Calculated properties

Task: estimate the SCAN+rVV10 result for a Hg-on-Ga substitution (Hg_Ga) (5-fold site) in Ga4Au7Y3 in P-1, #2 (1 out of 8).
Answer: electronic density of states near the Fermi level (within about 0.4 eV) 0.435 states/eV per atom

Q: What does r²SCAN give for Zn5Am in P6/mmm, #191?
A: The Am-projected spin moment magnitude from a calculation with spin-orbit coupling is 6.20 μB.

Q: What does HSE06 give for HgRhF6 in R-3?
A: The calculated Eg (direct) is 2.15 eV.

Task: estimate the r2SCAN+U result for CdFe2AsO4 in C2/c.
Answer: electron effective mass 0.16 m₀

Q: What does r²SCAN give for ZnAu6 in P4/mmm, #123?
A: The CIE L* is 87, the CIELAB red-green coordinate a* is 1, the b* value is 17 and the C* value in CIELAB color space is 17.

Task: estimate the HSE06 result for C16H18CuO10 in P-1, #2.
Answer: calculated bandgap 3.9 eV

Task: estimate the r²SCAN result for MoV4 in R-3m, #166.
Answer: Mo-site Vzz -1.31 ×10²¹ V/m², EFG asymmetry parameter η at the Mo site 0.00, absolute value of the nuclear quadrupole coupling constant of molybdenum 0.699 MHz and highest-frequency Mo NQR line 0.210 MHz

Q: What does HSE06 + SOC give for electrons as charge carriers in Lu4Ba3O9 in R3, #146?
A: The Seebeck coefficient (1e+18 cm⁻³ doping, 900 K) is -612 μV/K, the Seebeck coefficient (1e+19 cm⁻³ doping, 900 K) is -416 μV/K, the Seebeck coefficient (1e+20 cm⁻³ doping, 900 K) is -235 μV/K and the Seebeck coefficient (1e+21 cm⁻³ doping, 900 K) is -108 μV/K.

When unstrained SrC2 (I4/mmm) is measured, the volume is 19.09 Å³/atom (diffraction).
Task: estimate the HSE06 result for tetragonal SrC2 in I4/mmm (-2.4% biaxial strain in the (110) plane).
Answer: V/N 18 Å3/atom

Q: What does DD-r2SCANH give for Na2RbRhCl6 in R3?
A: The calculated direct band gap is 5.569 eV.

Q: What does r²SCAN give for CuIrTi2 in Fm-3m, #225?
A: The ratio of absorption cross-section to particle volume for a small sphere suspended in water at wavelengths of 400 to 700 nm is 15 μm²/μm³ and the ratio of absorption cross-section to particle volume for a small sphere suspended in water at wavelengths of 700 to 1350 nm is 5.4 μm²/μm³.

Task: estimate the r²SCAN result for Ce2Co3IrB4C2 in C222.
Answer: average nearest-neighbor distance around Co (CN = 4) 2.076 Å